Calculated properties

AuCu3-type PuPd3 [Pm-3m] by DFT (r2SCAN) => volume 17.7 Å³/atom; vs observed: volume 17.17 Å³/atom (diffraction)
C1 Si6 V10 [P-31m] by DFT (r2SCAN) (remark: metallic, and in good metals electrons carry most of the heat) => bulk over shear modulus 1.46, longitudinal sound speed 8.65 km/s, transverse sound speed 5.17 km/s, mean sound speed 5.72 km/s, Debye temperature 738 K, minimum lattice thermal conductivity 2.0 W/(m K)
monoclinic As2Te3 (001) covered by rhombohedral PrAlO3 (01-12) by r2SCAN+rVV10 => shortest distance across 1.72 Å
Pb4SeTe3 [P4/mmm], +3% biaxial strain in the (110) plane, other dimensions held by LC-ωPBE => calculated smallest direct gap 4.788 eV
Al1 Cu1 Zr1 [Imma] by DFT (r2SCAN) => interband ε2 (3 eV) 12, interband ε2 (5 eV) 8.6
cubic CrN (100) covered by tetragonal TiAl (001) by r2SCAN+rVV10 => shortest distance across 2.03 Å, interface dipole 1.06 eV
In5 La2 Pt4 [Fmmm] by DFT (r2SCAN) => wavelength (dip in reflectance) 420 nm, reflectance (dip in reflectance) 44 %
TlWH2Cl8 [P-1] by r2SCAN+U+rVV10 => mean spins with what they induce (W) 1 μB
EuGeS3 [P-1] by r2SCAN+rVV10 => magnetisation 0.66 T
Y2Ni4RuGe3 [P-4m2] by DFT (r2SCAN) => log moment slope with log volume 1.86, hydrostatic bulk modulus 141 GPa
Cl5 K2 La1 [Pnma] by r2SCAN+rVV10 => energy of formation -2.62 eV/atom
ordered MgSn0.5Ge0.5P2 [I-4], O incorporated on the P sublattice by r2SCAN with HSE06 band edges => emission width at 300 K (hole capture at charge -1) 0.35 eV
antifluorite Na2O (111) covered by WC-type MoP (0001), coincidence cell 2 by r2SCAN+rVV10 (remark: this method failed a lab check: work of separation) => work of separation 0.705 J/m²
Mn8PoO16 [P-1] by r2SCAN+U => states at the Fermi level per eV per atom of its element (Mn 3d) 0.21, states at the Fermi level per eV per atom of its element (Po 6p) 0.56, states at the Fermi level per eV per atom of its element (O 2p) 0.076
ordered CdS0.2Se0.6Te0.2 [R3m] by r2SCAN+rVV10 => mean electron mass 0.09 m_e
O3-NaScO2 [R-3m] by DFT (r2SCAN) => rms displacement along one axis at 0 K (Na) 0.060 Å, rms displacement along one axis at 0 K (Sc) 0.040 Å, rms displacement along one axis at 0 K (O) 0.053 Å